When monoclinic Cd3 Mg1 Se6 Zn2 (Cm) (-1% biaxial strain parallel to (001)) is calculated with AK13, the calculated bandgap energy is 2.45 eV.
When monoclinic Ca2 N4 Nb1 Ta1 (P2/m) is calculated with HSE, the calculated bandgap energy is 0.00 eV.
When orthorhombic Bi1 Ca1 O6 V1 Zn1 (Pnma) is calculated with HSE, the calculated bandgap energy is 4.45 eV.
When delafossite CuInO2 (R-3m) (shear strain of +3.6% between the [0001] and [1-100] directions) is calculated with r²SCAN, the calculated bandgap energy is 0.67 eV.
When rhombohedral C8 Si4 Ta1 Ti3 (R3m) is calculated with HSE, the calculated bandgap energy is 0.00 eV.
We ran B3LYP on tetragonal Ag2 Cd1 Ge1 S4 (I-42m) (under uniaxial strain of +2% in the [100] direction) and found that its calculated bandgap energy is 1.88 eV. Experiment gives unstrained Ag2 Cd1 Ge1 S4 (orthorhombic) a band gap of 2.32 eV.
When Y2PtO5 (Cc) is calculated with r²SCAN, the calculated bandgap energy is 1.90 eV.
We ran HSE on rhombohedral Cl6 F1 Li4 V1 (R3m) and found that its calculated bandgap energy is 2.94 eV.
When SiC (Imm2) (-1.5% biaxial strain in the (001) plane) is calculated with HSE, the calculated bandgap energy is 1.16 eV. Experiment gives unstrained SiC (4H, P63mc) a band gap of 3.27 eV (298 K).
We ran HSEsol on PbFCl-type SrClF and found that its calculated bandgap energy is 7.17 eV.
We ran HSE on rhombohedral Ag3 Bi3 Ge1 S8 (R-3m) and found that its calculated bandgap energy is 0.88 eV.
When La6Pd2C (P21/c) is calculated with r²SCAN, the calculated bandgap energy is 0.00 eV.
We ran r²SCAN on tetragonal Ge1 Mo1 O8 Y2 (I-4) and found that its calculated bandgap energy is 2.80 eV.
We ran r²SCAN on rhombohedral Cl1 Cs1 O3 (R3m) and found that its calculated bandgap energy is 5.78 eV.
We ran HSE on CsMnP2Se7 (C2) and found that its calculated bandgap energy is 0.00 eV.
We ran HSE on tetragonal Au3 Ga1 (I4/mcm) and found that its calculated bandgap energy is 0.00 eV.
When thiourea (CH4N2S) (Pnma) (under an applied pressure of 1.5 GPa) is calculated with HSE06+D3, the calculated bandgap energy is 4.40 eV.
When BaZnOS (P63mc) is calculated with HSE, the calculated bandgap energy is 3.63 eV. Measurements on BaZnOS (Cmcm) find a band gap of 3.9 eV (powder, diffuse reflectance).
When the (11-20) facet of rhombohedral O6 Pb2 Ru1 Ta1 (R-3) (8.5 Å thick film) is calculated with HSE, the calculated bandgap energy is 1.89 eV.
We ran HSE on tetragonal Al1 Cl5 Cs2 (I4mm) and found that its calculated bandgap energy is 5.64 eV.
When monoclinic Cd1 Cl6 Cs1 Ru1 (C2) is calculated with HSE, the calculated bandgap energy is 2.08 eV.
When V3Ru2 (P4/mmm) (+2% biaxial strain in the (110) plane) is calculated with WC, the calculated bandgap energy is 0.00 eV.
We ran HSE on trigonal C4 Si1 Ti1 V2 (P3m1) (under uniaxial strain of +1.5% in the [0001] direction) and found that its calculated bandgap energy is 0.00 eV.
When orthorhombic C8 Ca1 Mg3 (Immm) is calculated with HSE, the calculated bandgap energy is 3.36 eV.
We ran HSE on tetragonal Au2 Si1 Te4 (I-42m) and found that its calculated bandgap energy is 0.00 eV.
When orthorhombic C2 Sc4 Se1 (Cmcm) is calculated with r²SCAN, the calculated bandgap energy is 0.00 eV.
We ran DD-RSH-CAM with spin-orbit coupling on orthorhombic Cd2 S1 Se2 Zn1 (Cmc21) and found that its calculated bandgap energy is 2.50 eV.
When trigonal I1 Na1 O6 Ti1 (P-31c) is calculated with HSE, the calculated bandgap energy is 3.87 eV.
We ran r²SCAN+U on tetragonal Bi2 Ni1 O6 (P42/mnm) and found that its calculated bandgap energy is 0.11 eV.
When orthorhombic Ge2 Pb1 Si5 (Pmm2) is calculated with r²SCAN0+SOC, the calculated bandgap energy is 0.98 eV.
We ran r²SCANh on Ga2AlN3 (Cmc21) and found that its calculated bandgap energy is 3.98 eV. As measured, Ga2AlN3 (alloy, P63mc) has a band gap of 4.09 eV (film, photoluminescence peak).
We ran HSE on KTmSe2 (R-3m) (remark: 4f levels left out) and found that its calculated bandgap energy is 2.76 eV.